First-principles data

SrAgVO4 (P21/c) by HSE06 hybrid DFT => calculated band gap 4.1 eV
RaMnAm2S5 (I4/mcm) by HSE06 hybrid DFT => calculated band gap 0.9 eV
TlSn2SbO8 (Cmmm) by HSE06 hybrid DFT => calculated band gap 1.7 eV
double perovskite Ba2LuOsO6 by r2SCAN meta-GGA => calculated band gap 0.7 eV
KTl3(SeO3)2 (P-3m1) by HSE06 hybrid DFT => calculated band gap 4.3 eV
NaCl (P4_2/mnm) by DD-PBE0 => calculated band gap 9.0 eV [measured: NaCl (Fm-3m): band gap = 8.8 eV (single crystal, approximate, from Wannier-Mott exciton series limit)]
CsBaNbSe4 (P2_1/m) by HSE06 hybrid DFT => calculated band gap 2.5 eV
CaIn (I4/mmm) by r2SCAN meta-GGA => calculated band gap 0.0 eV
AgCuCdSnSe2S2 (C2), 1/1 SL by revPBE0 => calculated band gap 1.5 eV
TaRhCo (P63/mmc), +3% biaxial strain in the (0001) plane, other dimensions held by PBEsol+SOC => calculated band gap 0.0 eV
Ba3SeTe2 (Immm) by DD-PBE0+SOC => calculated band gap 2.5 eV
BaCa2EuSb2O (I4mm) by HSE06 hybrid DFT => calculated band gap 0.8 eV
Cu2GeSe3 (Cc), +1.2% shear strain between [100] and [010] by r2SCAN0 (remark: doubtful) => calculated band gap 1.2 eV [measured: unstrained Cu2GeSe3 (Cc): band gap = 0.81 eV (300 K, optical absorption edge)]
L10 MnGa by r2SCAN meta-GGA => calculated band gap 0.0 eV
AlB2As3 (I-4m2) by HSE06 hybrid DFT => calculated band gap 1.4 eV
K8AgAuBr6 (Immm) by HSE06 hybrid DFT => calculated band gap 2.7 eV